compound & method & volume of the conventional unit cell [Å³] \\
\hline
Na2CaZrSi2O7F2 (P21/c, 60 atoms per cell, diffraction) & experiment & 766.7 \\